DFT results

BaPb₂ (No. 164) was studied in r²SCAN, where its bulk modulus equals 32 GPa.
Ca₂Os₂O₇ (No. 5) was studied in r²SCAN, where its largest spin moment within a sphere equals 1.22 μB and its best other order less best altermagnet equals -18 meV per magnetic atom.
Within r2SCAN+rVV10, Na₂Li₄VSbS₈ (No. 115) is found to have a theoretical band gap of 1.72 eV.
Bi₂NiSbO₈ (No. 65) was studied in HSE, where its theoretical band gap equals 0.00 eV.
W₃Ir₂N (No. 213) was studied in r²SCAN, where its mean Bader charge (W) equals 1.11 e, its mean Bader charge (Ir) equals -0.88 e and its mean Bader charge (N) equals -1.59 e.
Ti₂(PO₄)₂(SO₄) (No. 9) was studied in r2SCAN shifted to the HSE06 gap, where its onset of direct absorption at 1 per μm equals 4.47 eV, its theoretical onset above band gap equals 0.09 eV, its onset of direct absorption at 10 per μm equals 4.66 eV, its direct absorption at 589 nm equals 0.00 per μm and its efficiency of an ideal solar cell 0.5 μm thick by direct absorption equals 0.0 %.
C₁₀H₁₂N₂O₁₀Zn₂ (No. 14) was studied in r2SCAN+rVV10, where its field gradient Vzz (N) equals -8.21 ×10²¹ V/m², its field gradient's asymmetry (N) equals 0.49, its quadrupole coupling size (N) equals 4.06 MHz, its highest NQR line (N) equals 3.54 MHz, its field gradient Vzz (Zn) equals 1.48 ×10²¹ V/m² and its field gradient's asymmetry (Zn) equals 0.38.
P63/mmc Zr(0001) on Fm-3m PbF2(111) was studied in r2SCAN+rVV10 (remark: this method failed a lab check: work of separation), where its work of separation equals 2.33 J/m².
La₂Ni₉Ga (No. 65) was studied in r²SCAN, where its mean Bader basin volume (La) equals 19.3 Å³, its mean Bader basin volume (Ni) equals 13.1 Å³ and its mean Bader basin volume (Ga) equals 14.2 Å³.
Ti₂TlC MAX phase (spin-orbit: if heavy) was studied in the Boltzmann equation for a metal (on r2SCAN's electron-phonon coupling, with PBEsol's spin-orbit correction), where its phonon-limited resistivity at 300 K in r2SCAN, with any correction for spin-orbit coupling equals 13.53 μΩ cm, its phonon-limited resistivity at 300 K along the best direction equals 9.80 μΩ cm, its ratio of the highest to the lowest resistivity by direction equals 5.77, its mean free path of electrons at 300 K in r2SCAN, with any correction for spin-orbit coupling equals 16.7 nm, its Drude lifetime of the electrons at 300 K in r2SCAN, with any correction for spin-orbit coupling equals 30.2 fs and its resistivity at 300 K of a square wire 8 nm wide in r2SCAN, with any correction for spin-orbit coupling equals 21.3 μΩ cm.
Ca₂YZn₄Si₄ (No. 71) was studied in r²SCAN, where its volume equals 19.0 Å³ per atom.
Mg₂Al₂S₅ (No. 164) was studied in HSE, where its complexity factor of the electrons in HSE06 equals 4.9, its electron mass in HSE06, in the lightest direction equals 0.34 mₑ, its electron mass in HSE06, in the heaviest direction equals 1.48 mₑ, its least vertical distance from the electrons' band to the next, near its edge, in HSE06 equals 0.01 eV, its assured complexity factor of the electrons in HSE06 equals 4.9 and its assured density-of-states mass of the electrons in HSE06 equals 1.31 mₑ.
Ti5Si3 (P63/mcm) was studied in BEEF-vdW, where its bulk modulus equals 143 GPa. In the lab, Ti5Si3 (P63/mcm) shows a bulk modulus of 140 GPa (single crystal, Hill average of elastic constants measured by resonance).
SmMoO₃ (No. 62) was studied in r²SCAN, where its density equals 7.76 g/cm³ and its energy above competing phases equals 118 meV/atom.
Within r²SCAN, Zn₅NiO₆ (No. 12) ([100], [010] shear strain component = +1.5%) (remark: without LO-TO splitting) is found to have a highest zone-center phonon frequency of 529 cm⁻¹.
Within r2SCAN+rVV10, CdInBr₃ (No. 62) is found to have a distance to the next valence band of 0.00 eV.
Within r2SCAN+rVV10 with HSE06 band edges, Fe(110) in contact with TiO₂(101) (rutile structure) is found to have an electron barrier of 0.60 eV.
Within r²SCAN, Ca₂Ni₃RhSn₄ (No. 115) (remark: metallic, and in good metals electrons carry most of the heat) is found to have a bulk over shear modulus of 3.12, a longitudinal sound speed of 4.32 km/s, a transverse sound speed of 2.05 km/s, a mean sound speed of 2.30 km/s, a Debye temperature of 253 K and a minimum lattice thermal conductivity of 0.64 W/(m K).
Ba₃GaN₃ (No. 176) was studied in Meep, on r2SCAN with the gap of HSE06, where its wire-grid extinction ratio at 193 nm equals 32.9 dB and its wire-grid transmittance at 193 nm equals 29 %.
Within GAM, Hf₅Se (No. 12) (in the Hf₅Te lattice) is found to have a density of states within about 0.2 eV of the Fermi level of 1.054 states/eV per atom.
ZrPt2S6 (C2/m) (-1.5% uniaxial strain along [010]) was studied in CAM-B3LYP, where its theoretical smallest direct gap equals 4.765 eV.
La₂MgIr₃Ge₄ (No. 115) was studied in r²SCAN, where its formation energy equals -0.78 eV per atom.
Y₂GeSi (No. 11) was studied in r²SCAN, where its volume equals 22.2 Å³ per atom.
Within r2SCAN and HSE06, Ba2Fe2OSe2F2 (I4/mmm) is found to have a strongest infrared line of 337 cm-1, a strongest infrared line's intensity of 1632 km/mol, a total infrared intensity of 3972 km/mol and a highest polar longitudinal frequency of 423 cm-1.